We ran r2SCAN+rVV10 on CdSn4Te5 [P3m1] and found that its average volume per atom is 33 A^3/atom.

We ran DFT-LDA on CdBeSeTe [P3m1] and found that its average volume per atom is 24 A^3/atom.

We ran GGA-PBEsol on antifluorite Rb2S [Fm-3m] (at 6 GPa) and found that its average volume per atom is 30 A^3/atom. As measured, Rb2S (Fm-3m) at ambient pressure has a volume of 37.31 Å³/atom (diffraction).

We ran GGA-PBE on cubic aluminum antimonide (ε_[110] = +3%, uniaxial) and found that its average volume per atom is 31 A^3/atom. As measured, unstrained AlSb (F-43m) has a volume of 28.86 Å³/atom (diffraction).

We ran r2SCAN+U+rVV10 on scacchite (manganese(II) chloride) and found that its average volume per atom is 23 A^3/atom.

We ran r²SCAN on gadolinium niobium carbide (GdNb4C5) [R-3m] and found that its average volume per atom is 12 A^3/atom.

When Ti2MoGa intermetallic [Cmcm] is calculated with r²SCAN, the average volume per atom is 16 A^3/atom.

We ran r²SCAN on Hf5NO4 [R-3m] and found that its average volume per atom is 12 A^3/atom.

When Mg4SSe3 [Pm-3m] is calculated with GGA-PBEsol, the average volume per atom is 20 A^3/atom.

We ran GGA-PBEsol on ZnTe [F-43m] (at 4.5 GPa) and found that its average volume per atom is 26 A^3/atom. In experiments on ZnTe (F-43m) at ambient pressure, the volume is 28.08 Å³/atom (diffraction).

We ran r2SCAN+D3(BJ)-ATM on C2SiTa [P3m1] and found that its average volume per atom is 12 A^3/atom.

When V3O7 (trivanadium heptoxide) [P1] is calculated with r²SCAN, the average volume per atom is 13 A^3/atom.

When Ba2PtHg intermetallic [Fm-3m] is calculated with r²SCAN, the average volume per atom is 31 A^3/atom.

We ran GGA-PBE on cerium osmium iridium boride (CeOs2Ir2B4) [P-4] and found that its average volume per atom is 13 A^3/atom.

When tetragonal lanthanum oxychloride [P4/nmm] is calculated with r²SCAN, the average volume per atom is 20 A^3/atom. In experiments on it, the volume is 19.46 Å³/atom (diffraction).

We ran r²SCAN on KScH3 [Pm-3m] and found that its average volume per atom is 14 A^3/atom.